* InBN<sub>2</sub> (P-4m2, No. 115): PW91+SOC effective mass of electrons 0.17 m_e
* wurtzite InP (P63mc): r2SCAN effective mass of electrons 0.10 m_e [experiment: InP (P63mc): electron mass 0.078 m_e (nanostructure, along c, magneto-photoluminescence up to 29 T)]
* wurtzite AlN: r2SCAN effective mass of electrons 0.31 m_e
* rutile-type SiO<sub>2</sub>: PBE effective mass of electrons 0.46 m_e [experiment: SiO2 (amorphous): electron mass 0.5 m_e (film, tunnelling effective mass, thermally grown thin oxide, Fowler-Nordheim tunnelling)]
* Na4OI2 (I4/mmm): r2SCAN+rVV10 effective mass of electrons 0.30 m_e
* K<sub>3</sub>LiBr<sub>4</sub> (Pm-3m, No. 221): PBE effective mass of electrons 0.43 m_e
* AlBr3 (R-3): r2SCAN effective mass of electrons 1.13 m_e
* HfSiC<sub>2</sub> (P3m1, No. 156): PBEsol effective mass of electrons 0.33 m_e
* Sr<sub>2</sub>HfTiO<sub>6</sub> (Amm2, No. 38), +2.4% strain applied along the [100] axis: r2SCAN (remark: doubtful) effective mass of electrons 1.78 m_e
* InAlN<sub>2</sub> (P3m1, No. 156): GLLB-SC effective mass of electrons 0.19 m_e
* YSc<sub>2</sub>In<sub>2</sub>N<sub>5</sub> (R-3m, No. 166): PBEsol effective mass of electrons 0.34 m_e
* Zn<sub>7</sub>CdS<sub>4</sub>Se<sub>3</sub>Te (Pm, No. 6): PBEsol effective mass of electrons 0.11 m_e
* HfPtSi (F-43m, No. 216), -1.2% (001) biaxial strain: GLLB-SC (remark: doubtful) effective mass of electrons 0.91 m_e
* CdO (P4<sub>2</sub>/mnm, No. 136): r2SCAN effective mass of electrons 0.09 m_e [experiment: CdO (Fm-3m): electron mass 0.2 m_e (300 K)]
* GeSiC<sub>2</sub> (P-6m2, No. 187), -1% strain applied along the [1-100] axis: LDA effective mass of electrons 0.37 m_e
* anatase (TiO<sub>2</sub>): PBEsol effective mass of electrons 0.56 m_e [experiment: electron mass 1 m_e (anatase, approximate)]